Calculated properties

Compound	Symmetry	System	Method	Remark	Result	lab value
YPS₄	P-1, no. 2	T = 300 K	r2SCAN+rVV10	-	median speed (heat carriers along the worst direction) 1.3 km/s; median lifetime (heat carriers along the worst direction) 24 ps	-
NaMnTiS₃	P-1, no. 2	-	DFT-r2SCAN	-	nearest neighbours (Mn–S) 2.27 Å; nearest neighbours (Ti–S) 2.47 Å; nearest neighbours (Na–S) 2.86 Å	-
MnPt₃Se₈	R-3m, no. 166	-	DFT-HSE06	-	calculated least direct gap 0.58 eV	-
C₁₂H₁₉N₃O₃	P2₁, no. 4	-	r2SCAN+rVV10	-	electrons per atom (filled shells, C 2p) 2.7; band centre from the valence band top (filled shells, C 2p) -4.56 eV; electrons per atom (filled shells, H 1s) 0.6; band centre from the valence band top (filled shells, H 1s) -5.61 eV; electrons per atom (filled shells, O 2p) 4.7; band centre from the valence band top (filled shells, O 2p) -2.78 eV	-
orthorhombic CsPbBr₃	-	-	r2SCAN+rVV10, Reuss's bound, as under hydrostatic pressure	-	bulk modulus 18 GPa	bulk modulus = 17.5 GPa (orthorhombic perovskite, 300 K, high-pressure synchrotron powder XRD)
Sr₂MnN₃	P-1, no. 2	-	DFT-r2SCAN	-	electron density of states mass 3.9 m_e; effective density of conduction states at 300 K 2e+20 per cm³; distance to the next conduction band of its spin 0.08 eV; hole mass 2.2 m_e; hole density of states mass 5.5 m_e; effective density of valence states at 300 K 3.2e+20 per cm³	-
Tl₂GeS₃	P-1, no. 2	-	r2SCAN+rVV10 and r2SCAN	-	strongest infrared line 417 cm-1; strongest infrared line's intensity 331 km/mol; total infrared intensity 1918 km/mol; highest polar longitudinal frequency 438 cm-1	-
BaPb₄Te₅	Immm, no. 71	-	r2SCAN+rVV10	-	energy above hull 24 meV/atom; cohesive energy 3.51 eV/atom; density 7.39 g/cm³; formation energy with spin-orbit coupling -0.715 eV/atom	-
NaBeCl₃	P-1, no. 2	-	r2SCAN+rVV10	-	calculated least direct gap 6.38 eV	-
Sr₂Pd₆SnP	R-3m, no. 166	-	DFT-r2SCAN	-	shear modulus 21.6 GPa; Young's modulus 59.9 GPa; Poisson ratio 0.39; density 7.45 g/cm³; hydrostatic bulk modulus 90.4 GPa; universal anisotropy index 2.0	-
Cu₂Cd₃P₁₀	R3m, no. 160	-	DFT-r2SCAN	-	energy above hull 1 meV/atom; cohesive energy 3.18 eV/atom; density 4.43 g/cm³	-
hexagonal Zr₅Al₃C (0001)/orthorhombic V₂MoO₈ (010) interface	-	-	r2SCAN+rVV10	-	shortest distance across 2.04 Å	-
Hf₂IrPd	C2/m, no. 12	(001) face, 6.6 Å thin film	SevenNet-0 (machine-learned potential)	-	surface energy 1.4 J/m²	-
Ru3CoAl4	P4/mmm	neutral Ru vacancy (8-fold site), 32-atom cell	optB88-vdW	-	density of states within about 0.4 eV of the Fermi level 0.660 states/eV per atom	-
ordered Ba₀.₅Sr₀.₅Te₂	P4/nbm, no. 125	electron carriers	r2SCAN+SOC	The undoped crystal's own electrons and holes change the coefficient by 10 μV/K or more up to 10¹⁸ per cm³ at 600 K and up to 10¹⁹ at 900 K, and the second set's often at heavier doping and lower temperature too. Those values hang on the gap, and on giving electrons and holes the same relaxation time. r2SCAN usually makes a gap too narrow. HSE06 gives these bands a gap of 0.94 eV	Seebeck coefficient at 300 K (doping 1e+18 per cm³) -591 μV/K; Seebeck coefficient at 300 K (doping 1e+19 per cm³) -394 μV/K; Seebeck coefficient at 300 K (doping 1e+20 per cm³) -210 μV/K; Seebeck coefficient at 300 K (doping 1e+21 per cm³) -86 μV/K	-
Ba₂Si₂O₅(OH)₂·H₂O	Fdd2, no. 43	-	r2SCAN shifted to the HSE06 gap	-	refractive index at long wavelengths 1.61; electronic permittivity 2.59; refractive index at 589 nm 1.62; birefringence at long wavelengths 0.006; birefringence at 589 nm 0.006; Abbe number 68	-
Y3In3ZrTe8	R-3m	-	r2SCAN+rVV10	-	mean phonon frequency 98 cm-1; Debye temperature of the mean phonon frequency 188 K; widest phonon gap 8 cm-1; zero point energy 18.2 meV/atom; isochoric specific heat at 298 K 0.212 J/(g K)	-
Ba₃Sr₃As₄P₂	P-62m, no. 189	-	r2SCAN+rVV10	-	electron effective mass 0.31 electron masses	-
LiInMo₂O₈	C2/c, no. 15	-	GW (G0W0@r2SCAN)	-	calculated least direct gap 4.75 eV; quasiparticle weight at valence top 0.74; quasiparticle weight at conduction bottom 0.78; calculated band gap with spin-orbit coupling 4.68 eV; calculated least direct gap with spin-orbit coupling 4.74 eV	-
K₂U₂TiTe₆	C2/m, no. 12	-	r2SCAN+rVV10	-	states at Fermi level with spin-orbit coupling 0.39 per eV per atom	-
LaCu₂Si₂	I4/mmm, no. 139	-	DFT-r2SCAN	-	superconducting temperature at other mu star (0.10) 0.00 K; superconducting temperature at other mu star (0.16) 0.00 K	-
Ba2HfTiO6	Fm-3m	-	DFT-r2SCAN	-	bulk over shear modulus 1.58; longitudinal sound speed 6.68 km/s; transverse sound speed 3.92 km/s; mean sound speed 4.34 km/s; Debye temperature 542 K; minimum lattice thermal conductivity 1.4 W/(m K)	-
SnAs₂Se₄	R-3m, no. 166	-	DFT-HSE06	-	calculated least direct gap 0.70 eV; calculated band gap with spin-orbit coupling 0.52 eV; calculated least direct gap with spin-orbit coupling 0.66 eV	-
Ag₂TiO₃	C2/c, no. 15	-	DFT-r2SCAN	-	electron density of states mass 1.3 m_e; effective density of conduction states at 300 K 3.8e+19 per cm³; distance to the next conduction band 0.45 eV; hole mass 4.2 m_e; hole density of states mass 5.3 m_e; effective density of valence states at 300 K 3.1e+20 per cm³	-